Formula & Space group & Case & observed & Functional & Remark & Result \\
\hline
TlAsTe$_2$ & R3m & - & TlAsTe2 (amorphous): optical gap = 0.62 eV (300 K) & HSE03 & - & calculated band gap 0.62 eV \\
MgMo3S4 & P-1 & holes & - & r²SCAN + spin-orbit coupling & The undoped crystal's own electrons and holes change the coefficient by 10 μV/K or more up to 10¹⁸ per cm³ at 900 K, and the second set's often at heavier doping and lower temperature too. Those values hang on the gap, and on giving electrons and holes the same relaxation time. r2SCAN usually makes a gap too narrow. HSE06 gives these bands a gap of 1.89 eV & Seebeck coefficient at 300 K (doping 1e+18 per cm³) 648 μV/K; Seebeck coefficient at 300 K (doping 1e+19 per cm³) 450 μV/K; Seebeck coefficient at 300 K (doping 1e+20 per cm³) 262 μV/K; Seebeck coefficient at 300 K (doping 1e+21 per cm³) 102 μV/K \\
Ru$_2$Cr & Cm & - & - & DFT (r2SCAN) & - & resistivity times mean free path along worst axis 21.2 ×10⁻¹⁶ Ω m² \\
WPuN$_3$ & R3c & - & - & DFT (r2SCAN) & - & sizes of spin moments (with spin-orbit coupling, Pu) 4.11 μB; net spin moment (with spin-orbit coupling) 4.80 μB per formula unit \\
TaHfSi & Ima2 & - & - & DFT (r2SCAN) & - & volume 17.1 Å³ per atom \\
ordered Ba$_{0.5}$Sr$_{0.5}$Zn$_2$ & Immm & - & - & DFT (r2SCAN) & - & states at the Fermi level per eV per atom of its element (Ba 5d) 1.11; states at the Fermi level per eV per atom of its element (Sr 4d) 0.88; states at the Fermi level per eV per atom of its element (Zn 3d) 0.005 \\
Ag$_6$TeS$_2$ & C2/c & - & - & DFT (r2SCAN) & - & energy above hull 29 meV/atom; cohesive energy 2.91 eV/atom; density 7.08 g/cm³; formation energy with spin-orbit coupling -0.085 eV/atom \\
Zn$_3$AuCa$_2$ & Fmmm & - & - & DFT (r2SCAN) & - & electrons per atom (filled shells, Au 5d) 9.8; band centre from the Fermi level (filled shells, Au 5d) -4.74 eV; electrons per atom (filled shells, Zn 3d) 10; band centre from the Fermi level (filled shells, Zn 3d) -7.42 eV \\
Sc$_2$BaF$_8$ & C2 & - & - & DFT (r2SCAN) & - & bulk modulus 48 GPa \\
CoNi7 & Im-3m & double counting: fixed, bands: r2scan, kelvin: 600 & - & r²SCAN+DMFT at 600 K with a fixed double counting, paramagnetic & - & paramagnet's gap by DMFT 0.0 eV; paramagnet's largest lasting local moment along one axis by DMFT 1.26 μB; largest instantaneous local moment along one axis by DMFT 1.71 μB \\
ordered Mg$_{0.5}$Zn$_{0.5}$Se & Pna2$_1$ & Li incorporated on the Zn sublattice, defect formation energy minimized over growth conditions & - & r²SCAN+rVV10 with HSE06 band edges & further charges may be stable & formation energy with Fermi level in mid gap 0.04 eV \\
Sn$_3$Mg$_4$GeAs$_8$ & P1 & - & - & TPSSh & - & calculated smallest direct gap 1.341 eV \\
Al$_6$Pd$_5$Sr$_3$ & Pmmn & - & - & DFT (r2SCAN) & - & mean Bader charge (Sr) 1.37 e; mean Bader charge (Pd) -2.29 e; mean Bader charge (Al) 1.23 e \\
UMoO6 & P2_1/c, No. 14 & (1 1 0) surface & - & DFT (r2SCAN) & - & surface energy 0.31 J/m² \\
MnFeO$_4$B & Pnma & - & - & r²SCAN+U & - & electron effective mass 6.80 electron masses \\
BeSr$_2$O$_3$ & Cmce & - & - & diffusion Monte Carlo on cohesion (with LDA's fixed nodes, against r²SCAN) & - & correction by diffusion Monte Carlo to the cohesive energy -0.13 eV per atom \\
Ti$_2$Li$_2$O$_5$ & Ccc2 & - & - & hybrid DFT (HSE06) & - & volume 13.8 Å³ per atom \\
Sc3BiSe4Cl4 & Cm & - & - & r²SCAN+D3(BJ)-ATM & - & formation energy -1.81 eV per atom \\
TaGaO$_4$ & Pnc2 & Cu incorporated on the Ga sublattice & - & r²SCAN, against HSE06's band edges & - & defect's donor level, below the conduction-band bottom 4.43 eV; defect's acceptor level, above the valence-band top 2.06 eV; defect's deepest level, from the nearer band edge 2.06 eV \\
Sc2V2SiGe & I4mm & - & - & PBEsol+DMFT & - & largest lasting moment of a d shell in the paramagnet 0.374 μB; largest instantaneous moment of a d shell 1.927 μB; mass enhancement of the quasiparticles 1.182 \\
Ta$_3$B$_2$ & P4/mbm & Ni incorporated on the Ta sublattice (6-fold site), 1 of 18 replaced & - & SevenNet-l3i5 (machine-learned potential) & - & substitution energy 2.30 eV \\
VScO$_4$ & Cmcm & vanadium interstitial, defect formation energy minimized over growth conditions & - & r²SCAN with HSE06 band edges & - & formation energy with Fermi level at valence band top (charge +4) -8.80 eV; formation energy with Fermi level at valence band top (charge +3) -6.74 eV; formation energy with Fermi level at valence band top (charge +2) -4.43 eV; formation energy with Fermi level at valence band top (charge +1) -0.98 eV; formation energy with Fermi level at valence band top (charge -1) 7.25 eV \\
FeP$_3$O$_9$ & P-1 & - & FeP3O9 (Cc): volume = 12.08 Å³/atom (diffraction) & r²SCAN+U & - & volume 12.2 Å³ per atom \\
NaZnAsS4 & I-4 & - & - & a fit to the RPA's screening (on r²SCAN's bands) & - & inverse range of the screening 1.19 Å⁻¹ \\
3C-SiC & F-43m & interstitial Pd & - & r²SCAN with HSE06 band edges & further charges may be stable & zero phonon line (hole capture at charge 0) 1.13 eV; relaxation energy (hole capture at charge 0) 0.69 eV; mean phonon energy (hole capture at charge 0) 35 meV; lower bound on the Huang Rhys factor (hole capture at charge 0) 19.8; classical barrier to nonradiative capture (hole capture at charge 0) 0.07 eV \\
MnMo$_2$WB$_4$ & Amm2 & - & - & DFT (r2SCAN) & - & bulk modulus 292 GPa \\
In$_2$Ag$_8$Cu & C2/m & - & - & DFT (r2SCAN) & - & states at the Fermi level 0.27 per eV per atom \\
CoTi4(PO4)6 & R-3 & - & - & r²SCAN+U & - & mean phonon frequency (Co) 165 cm-1; mean phonon frequency (Ti) 335 cm-1; mean phonon frequency (P) 644 cm-1; mean phonon frequency (O) 510 cm-1 \\
ScCaSe$_2$ & R-3m & - & - & DFT (r2SCAN) & - & mean Bader basin volume (Ca) 13.5 Å³; mean Bader basin volume (Sc) 11.8 Å³; mean Bader basin volume (Se) 32.9 Å³ \\
Zn$_4$P$_6$ON$_{12}$ & I-43m & calculated at 300 K & - & DFT (r2SCAN) & - & median speed (heat carriers) 4.1 km/s \\
GeNbO & C2 & - & - & DFT (r2SCAN) & - & density 7.16 g/cm³; energy above competing phases 121 meV/atom; cohesive energy 5.82 eV/atom; states at Fermi level 0.32 per eV per atom \\
RuNbTa$_{14}$ & Cmmm & - & - & DFT (r2SCAN) & - & shear modulus 65.7 GPa; Young's modulus 178 GPa; Poisson ratio 0.36; density 16 g/cm³; hydrostatic bulk modulus 208 GPa; universal anisotropy index 0.01 \\